Experiments find that Cs2PdCl6 (K2PtCl6 type, Fm-3m, 36 atoms per cell) has a cell volume of 1049 Å³. Experiment gives CaGaAu3 (Pa-3, 40 atoms per cell, 273 K, diffraction) a cell volume of 750.6 Å³. Experiment gives NaAu2 (Fd-3m, Z = 8, diffraction) a cell volume of 472.7 Å³. Experiment gives Cu2Ag2O3 (I41/amd, 28 atoms per cell, diffraction) a cell volume of 370.2 Å³. Experiments find that CoAs3 (Im-3, 32 atoms per cell) has a cell volume of 552.2 Å³. Experiments find that CuAlSe2 (I-42d, Z = 4) has a cell volume of 343.4 Å³. Experiments find that PbFe12O19 (magnetoplumbite (M-type), P63/mmc, Z = 2, 298 K) has a cell volume of 689.3 Å³. Experiment gives Ca2Ce3CF3 (R3, hexagonal axes, Z = 9, diffraction) a cell volume of 3056 Å³.